Computed values

We ran GGA-PBE on ScB3C3 (space group R3c, #161) (without spin polarization) and found that its formation energy is 0.04 eV per atom.
We ran r2SCAN meta-GGA on ZnGa2TiN4 (space group I-42m, #121) and found that its formation energy is -0.82 eV per atom.
When Mn2BiSb (space group Pmmn, #59) is calculated with r2SCAN meta-GGA, the formation energy is -0.14 eV per atom.
When PbZrO3 (space group R-3, #148) is calculated with r2SCAN meta-GGA, the formation energy is -2.67 eV per atom.
We ran SevenNet-0 (machine-learned potential) on FeB-type TiSi (space group Pnma) and found that its formation energy is -0.81 eV per atom. Experiment gives it a formation enthalpy of -143 kJ/mol, or -0.741 eV/atom (mass spectrometry).
We ran r2SCAN meta-GGA on rhombohedral KIO3 (space group R3m, #160) and found that its formation energy is -0.99 eV per atom. Experimentally, KIO3 (P1) has a formation enthalpy of -501.4 kJ/mol (298 K).
We ran r2SCAN meta-GGA on AgCu(NO2)2 (space group C2/m, #12) and found that its formation energy is -0.19 eV per atom.
We ran optB88-vdW on TiAlCu2 (space group P4mm, #99) and found that its formation energy is -0.20 eV per atom.
We ran r²SCAN+rVV10 on LiU3Sb5 (space group P63/mcm) and found that its formation energy is -0.62 eV per atom.
We ran PET-MAD-S 1.6 (machine-learned potential) on TlSe-type TlInTe2 and found that its formation energy is -0.51 eV per atom.
When Zn2(PO4)(OH) (space group P-1) is calculated with GGA-PBE, the formation energy is -1.72 eV per atom.
When Cu2Co3Se4 (space group P-4m2, #115) is calculated with r2SCAN meta-GGA, the formation energy is -0.20 eV per atom.